## Nb2FeRh9 in P4/mmm
r²SCAN results
formation energy from the elements: -0.42 eV/atom

## MgNbRuIr in F4̄3m
PET-OMAD-S (machine-learned potential) results
formation energy from the elements: -0.42 eV/atom

## Ag₅Cu₄ in Fmmm
GGA-PBEsol results
formation energy from the elements: 0.04 eV/atom

## LuGa₃ in Pm3̄m
MACE-MPA-0 (machine-learned potential) results
formation energy from the elements: -0.51 eV/atom
observed: formation enthalpy -209 kJ/mol (high-temperature direct synthesis calorimetry)

## hafnium(IV) nitride in Pnma
r2SCAN+rVV10 results
formation energy from the elements: -1.88 eV/atom

## Rh3CuAl4 in P4/mmm
MS1 results
remark: doubtful: it includes the strain energy of another functional's geometry
formation energy from the elements: -0.99 eV/atom

## Ti2Ni2GeSi in R3m
r2SCAN+rVV10 results
formation energy from the elements: -0.79 eV/atom

## BiTa₃S₆ in P6₃/mcm
r²SCAN results
formation energy from the elements: -1.08 eV/atom

## TiNi₂Pt in Cmcm
r²SCAN results
formation energy from the elements: -0.67 eV/atom

## Y3NiGa3Si2 in P-62m
GGA-PBEsol results
formation energy from the elements: -0.76 eV/atom

## LiIn₃Sb₂Te₂ in P4̄m2
GGA-PBEsol results
formation energy from the elements: -0.32 eV/atom

## Y₃BiO₆ in Pm
r2SCAN+rVV10 results
formation energy from the elements: -3.22 eV/atom

## Pd₅Pt₂Cu in I4/mmm
r²SCAN results
formation energy from the elements: -0.04 eV/atom

## Ta₄Co₇Ag in R3̄m
HSE results
remark: doubtful: it includes the strain energy of another functional's geometry
formation energy from the elements: 0.04 eV/atom

## magnesium indium telluride in I4/m
GGA-PBEsol results
formation energy from the elements: -0.37 eV/atom

## C₁₂H₁₄Br₂SiZr in C2/c
r2SCAN+rVV10 results
formation energy from the elements: -0.24 eV/atom